DFT results

| Compound | Space group | System | Theory | Remark | Result | experiment |
|---|---|---|---|---|---|---|
| ScHf4N4 | No. 87 | - | GGA-PBEsol | - | c33 506.6 GPa; c44 127.2 GPa; Poisson's ratio (Hill) 0.238; polycrystalline longitudinal elastic wave velocity v_l 5.895 km s⁻¹; polycrystalline shear wave velocity 3.458 km s⁻¹; Θ_D (elastic) 489.6 K | - |
| PaUAs4 | No. 99 | - | r²SCAN | - | free-carrier plasma frequency 3.82 eV; √⟨v_F²⟩ 5.33 ×10⁵ m/s; ρλ 20.1 ×10⁻¹⁶ Ω m²; plasma frequency along the direction where it is lowest 1.48 eV; maximum Drude plasma frequency 4.56 eV; product of resistivity and electron mean free path along the most favourable axis 14.4 ×10⁻¹⁶ Ω m² | - |
| BeGeP2 | I-42d | - | r²SCAN | - | crystal density 3.41 g/cm3; formation energy with respect to competing phases -41 meV atom⁻¹; cohesive energy (E_coh) 3.95 eV per atom | - |
| BiGaTeO6 | No. 149 | - | Meep, on r2SCAN with the gap of HSE06 | - | flat-lens zone efficiency η under 633 nm illumination 34.5 % | - |
| Na2CrO4 | No. 148 | under biaxial strain of +1% in the (0001) plane | GGA-PBEsol | - | E(ε) − E(0) 0.586 meV atom⁻¹; mean in-plane stress σ_∥ (positive = tensile) 0.615 GPa | - |
| Sc2TeO6 | No. 136 | - | r²SCAN | - | Sc 3d electron count per atom (filled states) 1.1; Sc 3d-band center vs. VBM (occupied states) -3.02 eV; Te 5s electron count per atom (filled states) 0.7; Te 5s-band center vs. VBM (occupied states) -9.49 eV; Te 5p electron count per atom (filled states) 1.2; Te 5p-band center vs. VBM (occupied states) -5.60 eV | - |
| GeAsP | No. 4 | conduction electrons | HSE06 with spin–orbit coupling | - | Seebeck coefficient S at T = 300 K and doping concentration 1e+18 cm⁻³ -433 uV/K; Seebeck coefficient S at T = 300 K and doping concentration 1e+19 cm⁻³ -244 uV/K; Seebeck coefficient S at T = 300 K and doping concentration 1e+20 cm⁻³ -92 uV/K; Seebeck coefficient S at T = 300 K and doping concentration 1e+21 cm⁻³ -28 uV/K | - |
| Na3Cr3SnSe8 | No. 166 | - | r²SCAN | - | electron DOS effective mass 0.17 m_e; effective density of states at the conduction band edge at 300 K 1.8e+18 cm⁻³; energy separation to the next conduction band of the same spin 1.77 eV; exchange splitting between the conduction band minima of the two spin channels 0.90 eV; m_h 1.4 m_e; hole density-of-states effective mass 2.5 m_e | - |
| HfPdSi | No. 62 | conduction electrons | r2SCAN with spin–orbit coupling | The undoped crystal's own electrons and holes change the coefficient by 10 μV/K or more up to 10²⁰ per cm³ at 300 K, up to 10²⁰ at 600 K and up to 10²¹ at 900 K, and the second set's often at heavier doping and lower temperature too. Those values hang on the overlap, and on giving electrons and holes the same relaxation time. HSE06 gives these bands no gap | Seebeck coefficient S at T = 900 K and doping concentration 1e+18 cm⁻³ -13 uV/K; Seebeck coefficient S at T = 900 K and doping concentration 1e+19 cm⁻³ -15 uV/K; Seebeck coefficient S at T = 900 K and doping concentration 1e+20 cm⁻³ -26 uV/K; Seebeck coefficient S at T = 900 K and doping concentration 1e+21 cm⁻³ -82 uV/K | - |
| SrGaSn | No. 187 | - | LDA | - | V/N 27 Å³/atom | SrGaSn (P63/mmc): volume 27.91 Å³/atom (diffraction) |
| Ag2CdSiTe2Se2 | No. 5 | N-for-Se substitution, at the chemical potential limit most favorable to the defect | r2SCAN+rVV10 with HSE06 band edges | - | defect formation energy with E_F halfway between the VBM and CBM 2.96 eV | - |
| Zr6CoSe2 | P31m | neutral Se vacancy, 27-atom cell, from the pure elements | MACE-MPA-0 (machine-learned potential) | - | formation enthalpy 3.9 eV | - |